DFT results

HSE06 predicts that Rb2Ce3O6 in C2/m has a theoretical band gap in one spin channel of 5.47 eV. r2SCAN+D3(BJ)-ATM predicts that In6NP5 in Pmm2 has a mean atomic volume of 23.5 A^3/atom. r2SCAN predicts that the (101) surface of AuCaMg4 in Pmma, orthorhombic (a half-occupied layer of Mg termination above Ca) has an isotropic surface stress f (tensile positive) of 0.4 N/m. r2SCAN gives Ca2Pd2Sn3 in C2/m, monoclinic a second-order elastic constant C44 of 50.5 GPa, a second-order elastic constant C55 of 26.9 GPa, a second-order elastic constant C66 of 25.2 GPa, a second-order elastic constant C15 of 4.0 GPa, a second-order elastic constant C25 of 3.7 GPa and a second-order elastic constant C35 of 7.8 GPa. r2SCAN predicts that GePd5 in C2/m, monoclinic has a second-order elastic constant C44 of 69.8 GPa, a second-order elastic constant C55 of 51.2 GPa, a second-order elastic constant C66 of 24.9 GPa, a second-order elastic constant C15 of 29.0 GPa, a second-order elastic constant C25 of 11.4 GPa and a second-order elastic constant C35 of -37.8 GPa. r2SCAN predicts that Cu2InS3 in Cc, monoclinic has an E_form of -0.53 eV/atom. r2SCAN+rVV10 predicts that glassy Sn23.7Zn14.5O61.8 (remark: a learned potential made the glass) has a density of 6.30 g cm⁻³. HSE06 gives interstitial Ag in glassy AlN (mean over sites) (remark: this method failed its lab check in oxides; a learned potential made the glass; the carrier often lies away from the defect) a (1+/1-) thermodynamic transition level above the valence band edge of 2.82 eV and a (1+/1-) thermodynamic transition level below the conduction band edge of 0.69 eV. r2SCAN predicts that Ir3Mg13 in R-3c, rhombohedral has a mean atomic volume of 19.4 A^3/atom. Measurements on Ir3Mg13 (R-3c) find a volume of 19.68 Å³/atom (diffraction). r2SCAN predicts that C on O's site next to W on Hf's site in monoclinic HfO2 in P21/c (remark: C_O–W_Hf can rearrange into a lower defect) has a lowest energy found at a separation of 4.87 Å relative to the nearest-neighbor pair (charge state 0) of 3.57 eV and a lowest energy found at a separation of 4.98 Å relative to the nearest-neighbor pair (charge state 0) of 3.62 eV. r2SCAN gives Cu2SiZr in Cmcm, orthorhombic a maximum ρλ over the transport axes of 24.0 ×10⁻¹⁶ Ω m². r2SCAN predicts that Al6Ca3Cu2Ni in R-3m, rhombohedral (remark: metallic, and in good metals electrons carry most of the heat) has a B/G of 1.41, a longitudinal sound velocity vL of 6.57 km/s, a S-wave velocity VS of 3.97 km/s, an average sound velocity of 4.39 km/s, a θD of 497 K and a κ_min of 1.2 W/(m·K).